Calculated properties

Task: estimate the r2SCAN result for monoclinic CuSeO4 (P21/m, no. 11).
Answer: electron density of states mass 16 m_e, effective density of conduction states at 300 K 1.5e+21 per cm³, distance to the next conduction band of its spin 0.00 eV, hole mass 3.4 m_e, hole density of states mass 3.3 m_e and effective density of valence states at 300 K 1.5e+20 per cm³

Q: What does r²SCAN+rVV10 with HSE06 band edges give for Se vacancy in Ga4SnSb2Se (I-42m) (in the growth that favours it most)?
A: The formation energy with Fermi level in mid gap is 1.93 eV.

Task: estimate the r²SCAN+SOC result for p-type carriers in monoclinic HfS3 (P21/m, no. 11).
Answer: Seebeck coefficient at 300 K (doping 1e+18 per cm³) 603 μV/K, Seebeck coefficient at 300 K (doping 1e+19 per cm³) 406 μV/K, Seebeck coefficient at 300 K (doping 1e+20 per cm³) 217 μV/K and Seebeck coefficient at 300 K (doping 1e+21 per cm³) 73 μV/K

Q: What does HSE06 give for rhombohedral MgNiFe4O8 (R3m, no. 160)?
A: The calculated least direct gap is 3.42 eV.
When MgNiFe4O8 (alloy, Fd-3m) is measured, the band gap is 1.85 eV (nanostructure, diffuse reflectance).

Q: What does r²SCAN+rVV10 give for triclinic SrAg2SnSeS3 (P1, no. 1)?
A: The shear modulus is 15.6 GPa, the Young's modulus is 41.8 GPa, the Poisson ratio is 0.34, the density is 5.12 g/cm³, the hydrostatic bulk modulus is 41.4 GPa and the universal anisotropy index is 0.59.

Task: estimate the r2SCAN result for 3R-CaSi2 (R-3m, no. 166).
Answer: colour CIELAB (L*) 71, colour CIELAB (a*) -1, colour CIELAB (b*) -5 and colour CIELAB (C*) 5

Q: What does r2SCAN give for trigonal Ba2Pd4AlSn (P-3m1, no. 164)?
A: The electrons per atom (filled shells, Sn 5s) is 1.5, the band centre from the Fermi level (filled shells, Sn 5s) is -7.84 eV, the electrons per atom (filled shells, Sn 5p) is 3.1 and the band centre from the Fermi level (filled shells, Sn 5p) is -2.84 eV.

Q: What does r²SCAN+rVV10 with HSE06 band edges give for O on Br's site in WOBr4 (I4) (in equilibrium with the phases into which the crystal would decompose)?
A: The formation energy with Fermi level at valence band top (charge +1) is 1.44 eV, the formation energy with Fermi level at valence band top (charge 0) is 1.85 eV and the formation energy with Fermi level at valence band top (charge -1) is 2.85 eV.

Q: What does r²SCAN+rVV10 give for F-43m BeSe(110) on Ia-3 Gd2O3(110), fit 2?
A: The work of separation is 0.832 J/m², the shortest distance across is 1.47 Å and the interface dipole is 1.75 eV.

Q: What does r2SCAN give for monoclinic K2Be(SeO4)2·2H2O (P21/c, no. 14)?
A: The energy above hull is 0.0 meV/atom, the cohesive energy is 3.92 eV/atom and the density is 2.69 g/cm³.

Q: What does r²SCAN+U give for the monoclinic TiBO3(10-1) surface (C2/c, no. 15) (O-terminated, with TiBO beneath)?
A: The outer atoms move out from slab middle (O) is -0.06 Å.

Task: estimate the r²SCAN with HSE06 band edges result for the N_W defect in rhombohedral ScWN3 (R3c, no. 161) (in equilibrium with the phases into which the crystal would decompose).
Answer: formation energy with Fermi level at valence band top (charge +3) 0.33 eV, formation energy with Fermi level at valence band top (charge 0) 5.52 eV and formation energy with Fermi level at valence band top (charge -1) 6.30 eV

Q: What does r2SCAN give for monoclinic YZrTaN3 (P21/m, no. 11)?
A: The mean interband ε2 from 800 to 2500 nm is 18.

Task: estimate the r²SCAN with HSE06 band edges result for the Mg_Cu defect in tetragonal Cu2CdGeSe4 (in the growth that favours it most) (remark: further charges may be stable).
Answer: formation energy with Fermi level in mid gap 0.37 eV

Task: estimate the r2SCAN result for hexagonal Sc4GeN3 (P63/mmc, no. 194).
Answer: plasma frequency 3.36 eV, rms Fermi velocity 6.28 ×10⁵ m/s, resistivity times mean free path 28.3 ×10⁻¹⁶ Ω m², lowest plasma frequency 1.42 eV, highest plasma frequency 3.99 eV and resistivity times mean free path along best axis 20.4 ×10⁻¹⁶ Ω m²

Q: What does r2SCAN give for La2Rh3PdSn4 (P-4m2)?
A: The formation energy is -0.81 eV/atom.

Task: estimate the r2SCAN result for triclinic ZrTi2O6 (P1, no. 1) (remark: signs depend on the cell's orientation).
Answer: Pockels coefficient (r63) 2.90 pm/V, Pockels coefficient (r41) 2.86 pm/V, Pockels coefficient (r11) -1.32 pm/V, Pockels coefficient (r21) -1.27 pm/V, Pockels coefficient (r31) -1.04 pm/V and Pockels coefficient (r33) -0.98 pm/V

Q: What does r2SCAN give for cubic Cu9S8 (Fm-3m, no. 225)?
A: The absorption of a small sphere in water (400 to 700 nm) is 39 μm²/μm³ and the absorption of a small sphere in water (700 to 1350 nm) is 18 μm²/μm³.

Q: What does r2SCAN give for MoMnCo2 (Cmcm)?
A: The net magnetic moment is 1.72 μB/atom.

Q: What does r2SCAN give for orthorhombic MnScInS3 (Cmcm, no. 63)?
A: The bulk modulus is 27 GPa.

Q: What does r2SCAN give for rhombohedral BaGe(BO3)2 (R-3, no. 148)?
A: The strongest infrared line is 1239 cm-1, the strongest infrared line's intensity is 5460 km/mol, the total infrared intensity is 8496 km/mol and the highest polar longitudinal frequency is 1390 cm-1.

Q: What does r²SCAN with HSE06 band edges give for the V_Al defect in trigonal YAlTeO6 (P-31c, no. 163)?
A: The unpaired electrons (charge -1) is 0.00, the unpaired electrons (charge -2) is 1 and the unpaired electrons (charge -3) is 0.00.

Q: What does vdW-DF2 give for orthorhombic SrLiCuO2 (Imma, no. 74) (1 + 1 superlattice) (remark: doubtful)?
A: The hole mass (harmonic mean over directions) is 0.993 m_e.

Q: What does PBEsol+DMFT give for NbPt5Zn2 (I4/mmm) (-3% biaxial strain in the (001) plane)?
A: The calculated band gap is 0.00 eV.

Task: estimate the r2SCAN result for TmPO4 (I41/amd).
Answer: strongest infrared line 994 cm-1, strongest infrared line's intensity 2132 km/mol, total infrared intensity 4646 km/mol and highest polar longitudinal frequency 1194 cm-1

Task: estimate the r2SCAN result for orthorhombic MgScInS4 (Imma, no. 74).
Answer: electronic permittivity 6.18, ionic permittivity 7.24, refractive index 2.49, birefringence 0.035, reflectance below the gap 0.182 and electronic polarisability 23.1 Å³ per formula unit

Task: estimate the r²SCAN+rVV10 result for Na(100) [Im-3m] covered by Li(100) [Im-3m].
Answer: work of separation 0.538 J/m², shortest distance across 2.97 Å and contact potential 0.355 eV

Q: What does LDA give for CdI2-type HfS2?
A: The calculated smallest direct gap is 1.551 eV.

Task: estimate the r2SCAN result for triclinic Cr4RhIr7 (P-1, no. 2).
Answer: calculated band gap 0.00 eV

Q: What does PBEsol+DMFT at 600 K with no U on the anions and a fixed double counting give for tetragonal CsCo2As2 (I4/mmm, no. 139) (double counting: fixed, bands: pbesol, kelvin: 600, wavelength: 5000)?
A: The paramagnet's gap in DMFT's optics is 0.0 eV, the reflectance at 5000 nm by DMFT is 82 %, the absorption coefficient at 5000 nm by DMFT is 25.6 per μm, the weight of the conductivity under 0.5 eV by DMFT, as a share of the bands' is 94 %, the solar absorptance of a metal's flat surface by DMFT is 57 % and the daylight transmittance of a metal's 10 nm film by DMFT is 51 %.

Task: estimate the HSE06 result for monoclinic NiAgSn2 (P21/m, no. 11) (-3% uniaxial strain along [010]).
Answer: density of states within about 0.2 eV of the Fermi level 0.281 states/eV per atom, energy relative to the unstrained cell 0.784 meV/atom and uniaxial stress, positive in tension 0.326 GPa

Task: estimate the r²SCAN+U result for orthorhombic Li2NiO2.
Answer: net magnetic moment 0.00 μB/atom